First-principles data

DFT-PBEsol predicts that Ti3MoAl2 (P-3m1) (remark: doubtful) has a phonon-limited basal-plane resistivity at 300 K of 61.05 micro-ohm cm, a phonon resistivity ρ_ph parallel to c at T = 300 K of 71.78 micro-ohm cm, a λ of 0.172 and an electronic mean free path ℓ at 300 K of 7.913 nm. DFT (r2SCAN) predicts that intermetallic AgCuAl4 (P3m1, No. 156) has a phonon-limited basal-plane resistivity at 300 K of 5.249 micro-ohm cm, a phonon resistivity ρ_ph parallel to c at T = 300 K of 5.119 micro-ohm cm, a λ of 0.337 and an electronic mean free path ℓ at 300 K of 19.05 nm. DFT (r2SCAN) predicts that Au3Al (P-6m2) has a phonon-limited basal-plane resistivity at 300 K of 12.57 micro-ohm cm, a phonon resistivity ρ_ph parallel to c at T = 300 K of 10.50 micro-ohm cm, a λ of 0.343 and an electronic mean free path ℓ at 300 K of 14.48 nm. Experimentally, Ti2AlN (P63/mmc) has a resistivity of 25 μΩ cm (MAX phase, 300 K, residual resistivity ratio 8.5) and a resistivity of 39 μΩ cm (295 K). DFT (r2SCAN) predicts that Ti2AlN MAX phase has a phonon-limited basal-plane resistivity at 300 K of 16.12 micro-ohm cm, a phonon resistivity ρ_ph parallel to c at T = 300 K of 24.23 micro-ohm cm, a λ of 0.280 and an electronic mean free path ℓ at 300 K of 8.159 nm. DFT (r2SCAN) predicts that intermetallic Y2Rh3Cu (R-3m, No. 166) has a phonon-limited basal-plane resistivity at 300 K of 29.73 micro-ohm cm, a phonon resistivity ρ_ph parallel to c at T = 300 K of 28.05 micro-ohm cm, a λ of 0.396 and an electronic mean free path ℓ at 300 K of 4.436 nm. DFT-PBEsol predicts that MoPt3 (I4/mmm) has a phonon-limited basal-plane resistivity at 300 K of 11.59 micro-ohm cm, a phonon resistivity ρ_ph parallel to c at T = 300 K of 21.53 micro-ohm cm, a λ of 0.324 and an electronic mean free path ℓ at 300 K of 6.763 nm. DFT-PBEsol predicts that intermetallic SrPt3Al2 (P6/mmm, No. 191) (in the LaPt3Al2 lattice) has a phonon-limited basal-plane resistivity at 300 K of 27.50 micro-ohm cm, a phonon resistivity ρ_ph parallel to c at T = 300 K of 4.419 micro-ohm cm, a λ of 0.268 and an electronic mean free path ℓ at 300 K of 15.24 nm. DFT (r2SCAN) gives intermetallic Pt2PdSn (P4/mmm, No. 123) a phonon-limited basal-plane resistivity at 300 K of 31.66 micro-ohm cm, a phonon resistivity ρ_ph parallel to c at T = 300 K of 41.37 micro-ohm cm, a λ of 0.177 and an electronic mean free path ℓ at 300 K of 13.77 nm. DFT (r2SCAN) predicts that CoAuSn4 (P4/mmm) has a phonon-limited basal-plane resistivity at 300 K of 18.86 micro-ohm cm, a phonon resistivity ρ_ph parallel to c at T = 300 K of 17.68 micro-ohm cm, a λ of 0.343 and an electronic mean free path ℓ at 300 K of 9.178 nm. DFT-PBEsol predicts that Rh2NiAl3 (P4/mmm) has a phonon-limited basal-plane resistivity at 300 K of 9.499 micro-ohm cm, a phonon resistivity ρ_ph parallel to c at T = 300 K of 11.76 micro-ohm cm, a λ of 0.305 and an electronic mean free path ℓ at 300 K of 22.42 nm.